DFT-r2SCAN predicts that Ba<sub>2</sub>Gd(BO<sub>3</sub>)<sub>2</sub>Cl (P2<sub>1</sub>/m) has a m*<sub>DOS</sub> (electrons) of 1.5 mₑ, a conduction-band effective DOS at room temperature of 4.8e+19 cm^-3, an energy of the next same-spin conduction band above the lowest conduction band of 0.02 eV, a hole effective mass of 3.9 mₑ, a hole DOS mass m<sub>dh</sub> of 4.7 mₑ and a N<sub>v</sub> at room temperature of 2.6e+20 cm^-3. DFT-r2SCAN gives the ZrPtGa(0001) surface (P-62c) (terminated by Zr<sub>3</sub>Pt over Pt) a work function of 3.61 eV. r2SCAN shifted to the HSE06 gap+SOC gives RbNa<sub>2</sub>BiF<sub>6</sub> (R3) a static refractive index n(0) of 1.54, an electronic contribution to the dielectric constant of 2.36, an optical constant n at 589 nm of 1.56, a zero-frequency electronic birefringence Δn(0) of 0.026, a Δn(589 nm) of 0.029 and an Abbe no. of 39. DFT-PBEsol gives RbMg4Sb3 (P4/mmm) a bulk modulus B of 23 GPa. PET-OMat-S (machine-learned potential) gives Ga<sub>4</sub>NP<sub>2</sub>As (R3m) a lowest ω<sub>opt</sub>(Γ) (< 0 if imaginary) of 54.90 cm^-1. r2SCAN+rVV10 with HSE06 band edges gives substitutional O on the Bi site (O<sub>Bi</sub>) in CaMg<sub>2</sub>Bi<sub>2</sub> (P-3m1) (in the growth regime where the defect forms most readily) a ΔE<sub>f</sub>(q = +1) with the Fermi energy at the VBM of 2.11 eV, a ΔE<sub>f</sub>(q = 0) with the Fermi energy at the VBM of 2.64 eV and a ΔE<sub>f</sub>(q = -1) with the Fermi energy at the VBM of 3.47 eV. r2SCAN+DMFT at 600 K with J = 1 eV and a fixed double counting gives NiFe<sub>2</sub>S<sub>3</sub> (R-3c) (j: 1.0, double counting: fixed, bands: r2scan, kelvin: 600) a share of the density of states projected onto magnetic ions at the poorer gap edge in dynamical mean-field theory (0 if there is no gap or a wide band sets it) of 0.00 %. r2SCAN+rVV10 shifted to the HSE06 gap gives C<sub>7</sub>H<sub>3</sub>NF<sub>2</sub> (P-1) a static refractive index n(0) of 1.77, an electronic contribution to the dielectric constant of 3.12, an optical constant n at 589 nm of 1.82, a zero-frequency electronic birefringence Δn(0) of 0.573, a Δn(589 nm) of 0.645 and an Abbe no. of 20. In the lab, Pd2ZrIn (Fm-3m) shows a = 6.536 Å (polycrystal, powder XRD). revPBE predicts that Pd<sub>2</sub>ZrIn (Fm-3m) has a cell parameter a of 6.666 Å. r2SCAN+rVV10 predicts that Mn<sub>2</sub>SeBr<sub>2</sub> (R-3m) has a CBM effective mass of 1.40 mₑ. DFT-r2SCAN predicts that TbCu4Au (F-43m) has a 450 nm reflectance of 54 %, a 550 nm reflectance of 52 %, a 633 nm reflectance of 39 % and a 650 nm reflectance of 39 %. r2SCAN+U gives Zn<sub>2</sub>CoV<sub>2</sub>O<sub>8</sub> (Cmce) (remark: the magnetic order is undecided) a total magnetic moment per atom of 0.23 Bohr magnetons per atom. DFT-r2SCAN gives Mg<sub>2</sub>IrPt (P4/mmm) (remark: metallic, and in good metals electrons carry most of the heat) a K/G of 2.24, a longitudinal acoustic velocity of 4.41 km/s, a transverse wave speed c<sub>T</sub> of 2.33 km/s, a Debye-averaged speed of sound of 2.61 km/s, a Debye temperature θ<sub>D</sub> of 314 K and a glass limit of κ<sub>lat</sub> of 0.83 W/(m·K). r2SCAN+U gives MgMn<sub>6</sub>Nb<sub>4</sub>O<sub>18</sub> (P3) a m*<sub>DOS</sub> (electrons) of 6.0 mₑ, a conduction-band effective DOS at room temperature of 3.7e+20 cm^-3, an energy of the next same-spin conduction band above the lowest conduction band of 0.14 eV, an opposite-spin CB edge relative to the overall CB minimum of 1.11 eV, a hole effective mass of 7.9 mₑ and a hole DOS mass m<sub>dh</sub> of 5.1 mₑ. PBEsol+D3 predicts that ordered Ga<sub>0.75</sub>Al<sub>0.25</sub>Sb (Cm) (remark: doubtful: it includes the strain energy of another functional's geometry) has a ΔE<sub>f</sub> of -0.11 eV/atom. DFT-r2SCAN gives La2MgSn (Fm-3m) a density of states at the Fermi level with spin-orbit coupling of 0.63 per eV per atom. DFT-r2SCAN predicts that Mg2Ni3Si (R-3m) has a plasma energy ħω_p along a of 2.7 eV and a plasma energy along the c axis of 5.3 eV. r2SCAN+rVV10 with HSE06 band edges gives the trigonal Ge<sub>2</sub>As<sub>2</sub>Te<sub>5</sub>(0001)/cubic MgS(100) heterojunction an E<sub>v</sub>(film) - E<sub>v</sub>(substrate) of 1.02 eV and an E<sub>c</sub>(film) - E<sub>c</sub>(substrate) of -2.36 eV. r2SCAN+rVV10 gives BaMn<sub>2</sub>Bi<sub>2</sub> (I4/mmm) an ab-plane hole mass of 2.0 mₑ and a c-axis hole mass m<sub>h</sub>,c of 0.24 mₑ. mBEEF gives a neutral Mg-on-Nb antisite (Mg<sub>Nb</sub>) (6-fold site) in Mg<sub>2</sub>Nb<sub>2</sub>O<sub>7</sub> (P-1) (44 atoms per supercell) a total spin magnetic moment of the cell of 2.999 Bohr magnetons and a largest on-site spin moment of 1.179 Bohr magnetons. DFT-r2SCAN gives Fe<sub>2</sub>Pt<sub>2</sub>Cu (C2/m) a density of electronic states at ε<sub>F</sub> of 0.47 per eV per atom. DFT-r2SCAN predicts that Mg<sub>3</sub>Zn<sub>4</sub>Se<sub>7</sub> (R3m) has a lowest ω<sub>opt</sub>(Γ) (< 0 if imaginary) of 28.09 cm^-1, a directionally averaged lattice thermal conductivity κ<sub>L</sub> at room temperature of 12.43 W/(m·K), a lattice thermal conductivity perpendicular to the c axis at room temperature of 13.25 W/(m·K), a lattice thermal conductivity parallel to c (300 K) of 10.79 W/(m·K) and a mean phonon thermal conductivity κ<sub>ph</sub> at room temperature, excluding phonon-isotope scattering of 13.19 W/(m·K). DFT-PBEsol gives YTeF (P6<sub>3</sub>/mmc) (+1.2% uniaxial deformation along [11-20]) a mean atomic volume of 23.9 Å³/atom. DFT-r2SCAN predicts that LaAgMg<sub>2</sub>F<sub>8</sub> (I4/mmm) has a mean atomic volume of 12.6 Å³/atom. optB88-vdW gives Au3Li (Fmmm) a density of states within about 0.4 eV of the Fermi energy of 0.236 states/eV per atom. DFT-r2SCAN predicts that Ta<sub>2</sub>WCo<sub>9</sub> (P4/mmm) has an imaginary dielectric function ε<sub>2</sub> (interband only) at 0.5 eV of 22, an imaginary dielectric function ε<sub>2</sub> (interband only) at 0.75 eV of 22, an imaginary dielectric function ε<sub>2</sub> (interband only) at 1 eV of 27, an imaginary dielectric function ε<sub>2</sub> (interband only) at 1.25 eV of 34, an imaginary dielectric function ε<sub>2</sub> (interband only) at 1.5 eV of 40 and an imaginary dielectric function ε<sub>2</sub> (interband only) at 2 eV of 47. r2SCAN+rVV10 predicts that the SrLaO(100) surface (C2/m) (terminated by Sr over Sr and Sr and, on the other side, terminated by 2 La over 4 O) has an average surface energy of the two slab faces of 0.47 J/m² and a mean direction-averaged surface stress (tensile positive) of 0.3 N/m. r2SCAN+rVV10 predicts that a self-trapped hole polaron in o'-diphosphorus pentoxide has a polaron stabilization energy of 1.09 eV, a trap level above the valence band edge of 2.62 eV, a lattice deformation energy of 1.53 eV and a hopping barrier of 0.52 eV. DFT-HSE06 predicts that substitutional Y on the Ta site (Y<sub>Ta</sub>) in B-tantala (remark: further charges may be stable) has an E<sub>ZPL</sub> (electron capture, initial charge -1) of 3.51 eV, a relaxation energy E<sub>rel</sub> (electron capture, initial charge -1) of 1.68 eV, an average phonon energy ⟨ħω⟩ for electron trapping at a defect of charge -1 of 52 meV, a HR factor S, lower limit (e⁻ capture, charge state -1) of 32.4, a configuration-coordinate crossing-point barrier for electron capture by the -1 charge state of 0.50 eV and a luminescence peak if a centre of charge -1 captures an electron radiatively of 1.83 eV. In the lab, unstrained ScVO4 (I41/amd) shows an optical gap of 3.49 eV (77 K, lowest band of the luminescence excitation spectrum). DFT-PBEsol gives scheelite-type scandium vanadate (I4<sub>1</sub>/a) (-2.4% uniaxial deformation along [110]) a calculated band-gap energy of 2.10 eV. DFT-r2SCAN predicts that Gd(TeO<sub>3</sub>)Br (Pnma) has a ΔE<sub>f</sub> of -2.20 eV/atom. DFT-r2SCAN predicts that YMg<sub>3</sub>Co<sub>8</sub> (R3m) has an avg. Bader charge (Y) of 1.49 e, an avg. Bader charge (Mg) of 1.56 e and an avg. Bader charge (Co) of -0.77 e.